Computed values

r2SCAN+rVV10 gives Na3NbO4 in C2 a formation enthalpy of -2.44 eV/atom.
PBEsol gives TiAl in P-3m1 a mean density of states in a window of roughly ±0.2 eV centred on EF of 0.780 states/eV per atom and an average Fermi velocity of 3.636 10⁵ m/s.
PET-OMAD-S+D3(BJ) (machine-learned potential) predicts that MgAl2O4 spinel in Fd-3m (-4.5% biaxial strain in the (001) plane) has a mean κ_lat (T = 300 K) of 32.56 W/m·K, a κ_lat ⊥ c at 300 K of 33.69 W/m·K, a lattice thermal conductivity κL along c at 300 K of 30.32 W/m·K and a Tr(κL)/3 at 300 K with zero isotopic mass variance of 33.00 W/m·K. Experimentally, unstrained MgAl2O4 (Fd-3m) has a thermal conductivity of 15 W/(m K) (ceramic). Experimentally, unstrained MgAl2O4 (spinel, Fd-3m) has a thermal conductivity of 15.1 W/(m K) (ceramic) and a thermal conductivity of 14.6 W/(m K) (298 K).
r2SCAN gives HfTaTi2N4 in I-4m2 a volume per atom of 10.4 Å3/atom.
PBEsol predicts that ZnTe in F-43m (remark: without LO-TO splitting) has a highest phonon wavenumber at q = 0 (without LO–TO splitting) of 183 cm-1. Experimentally, ZnTe (F-43m) has a highest zone-centre phonon of 176.8 cm⁻¹ (inelastic neutron scattering at room temperature).
an independent-particle absorption spectrum (r2SCAN+rVV10, shifted to HSE06's gap) predicts that Li11Si6As5Te22 in C2 (gap: HSE06, wavelength: 589, thickness: 30) has a calculated offset of the absorption edge above Eg of 0.17 eV, a n(589 nm) of 5.28 and a birefringence (λ = 589 nm) of 1.347.
r2SCAN predicts that CoNiCu2 in Cm has a mean density of states in a window of roughly ±0.4 eV centred on EF of 0.738 states/eV per atom, a spin polarization near EF of -57.76 % and a largest on-site spin moment of 2.039 Bohr magnetons.
optB88-vdW gives the (001) surface plane of TiO2 in Pnma (thickness t = 18.0 Å) a calculated smallest direct gap of 2.762 eV. In experiments on bulk TiO2 (anatase, I41/amd), the smallest direct gap is 3.5 eV.
PBEsol predicts that K2BrF in P4/mmm has an elastic-constant Debye temperature TD of 219.2 K.
MACE-MPA-0+D3(BJ) (machine-learned potential) gives Ga2PSb in Pmc21 an elastic-constant Debye temperature TD of 310.5 K.
r2SCAN gives RbKSiF6 in F-43m a volumetric mass density of 3.16 g/cm3, an energy relative to competing phases of 5 meV atom⁻¹ and an atomisation energy per atom of 4.70 eV/atom.
GW (G0W0 from PBE) predicts that MgPbSSe in R3m has a calculated smallest direct gap of 1.720 eV.